DFT results

DFT-PBEsol predicts that In₂Ga₄AlP₇ in Imm2 (under uniaxial strain of +1% in the [100] direction) has a lowest optical phonon at the zone centre (negative if imaginary) of 50.60 cm⁻¹.

r2SCAN with HSE06 band edges gives a Ni_Li center in lithium tantalate (LiTaO₃) in Pnma (remark: further charges may be stable) a zero phonon line (electron capture at charge +2) of 2.69 eV, a relaxation energy (electron capture at charge +2) of 1.03 eV, a mean phonon energy (electron capture at charge +2) of 77 meV, a lower bound on the Huang Rhys factor (electron capture at charge +2) of 13.4, a classical barrier to nonradiative capture (electron capture at charge +2) of 0.67 eV and an emission peak if radiative (electron capture at charge +2) of 1.66 eV.

DD-RSH-CAM+SOC predicts that KHBrI in Pm has a calculated widest gap near the Fermi level of 6.481 eV and a calculated gap between filled and empty levels of 6.481 eV.

rVV10 gives CdI2-type germanium diiodide in P3̄m1 a volume of 36 Å³/atom. Experiment gives GeI2 (P-6m2) a volume of 32.94 Å³/atom (diffraction).

HSE06+D3 predicts that bismuth selenobromide (BiSeBr) in P2₁/m has an onset of strong absorption (10 per μm) of 3.188 eV, a reflectance at 589 nm of 24.46 %, a refractive index at 589 nm of 2.957, an extinction coefficient at 589 nm of 0.000, a refractive index at 193 nm of 0.939 and an extinction coefficient at 193 nm of 2.446.

DFT-HSE06 gives TaRuNiZn in F4̄3m a density of states within about 0.2 eV of the Fermi level of 0.586 states/eV per atom, a mean Fermi velocity of 4.395 10⁵ m/s, an elastic constant C11 of 166.4 GPa, an elastic constant C12 of 251.2 GPa and an elastic constant C44 of 104.3 GPa.

HSE06+SOC gives the Ge/InₓAl₁₋ₓP (x = 0.125) heterojunction on a (110) Ge substrate a hole barrier from the first layer into the second of 1.495 eV, a calculated first layer's gap of 0.716 eV and a calculated second layer's gap of 2.091 eV.

DFT-r2SCAN predicts that delafossite LaCuO2 in R-3m has a calculated band gap of 2.7 eV.

DFT-r2SCAN gives YPtAs in P6₃/mmc a resistivity at 300 K (a) of 48 μΩ cm and a resistivity at 300 K (c) of 38 μΩ cm.

r2SCAN+rVV10 with HSE06 band edges predicts that a V_Ba center in Ba₄In₂Te₂Se₅ in P4/mbm (at (0.15, 0.66, 0), Wyckoff 4g, synthesis conditions most conducive to this defect) (remark: further charges may be stable) has a formation energy with Fermi level in mid gap of 0.62 eV.

PBEsol+SOC gives RhTe in P63/mmc a resistivity at 300 K (a) of 24 μΩ cm and a resistivity at 300 K (c) of 23 μΩ cm.

DFT-r2SCAN gives K₂PaNbO₆ in P4mm a distance to the next valence band of 0.21 eV.

DFT-r2SCAN predicts that AgPdRhF₆ in P4₂nm has a Curie Weiss temperature of -65 K.

DFT-r2SCAN predicts that Sc₂Ir₃PtSi₄ in P4̄m2 has a unscreened plasma energy of free electrons of 3.93 eV, a least unscreened plasma energy over polarisations of 2.41 eV, a lowest plasmon of 21.11 eV, a plasmonic quality −ε1/ε2 at 633 nm of 0.28, a sunlight absorbed by an opaque piece of 44 % and a daylight through a 10 nm film of 34 %.

r2SCAN+U+rVV10 gives (O₂)Mn₂F₉ in C2/c a mean Bader basin volume (Mn) of 6.3 Å³, a mean Bader basin volume (O) of 10.7 Å³ and a mean Bader basin volume (F) of 13.5 Å³.

r2SCAN+rVV10 predicts that C₂H₃CuN₄S in P2₁/c has a gap slope with pressure of -18.3 meV/GPa, a calculated gap slope with log volume of 0.46 eV, a calculated least direct gap slope with log volume of 0.63 eV and a hydrostatic bulk modulus of 25.2 GPa.